Simulation summary

Crystal	Space group	System	Theory	Result	experimental value
Mo3B2	P4/mbm	Mg substituting for Mo (6-fold site), 16.7% Mg	r2SCAN meta-GGA	lattice constant a 6.020 Å; lattice constant c 3.164 Å; mean distance from the doped site to its 6 nearest neighbours 2.428 Å; change in volume per atom 0.504 %	-
InVO4	Cmcm	+3% biaxial strain in the (001) plane	HSE06 hybrid DFT	lattice constant a 5.891 Å; lattice constant b 8.839 Å; lattice constant c 6.512 Å; density 4.500 g/cm³; mean distance to the nearest neighbour 1.780 Å; shortest distance from In to its first shell of neighbours 2.170 Å	InVO4 (Cmcm): a = 5.765, b = 8.542, c = 6.592 Å (diffraction, on the paper's own axes); unstrained InVO4 (phase not stated): density 4.61 g/cm³ (crystalline phase)